[r2SCAN] La₃WO₆(BO₃) (No. 173): volume = 13.6 Å³ per atom; vs lab value: volume = 13.25 Å³/atom (diffraction)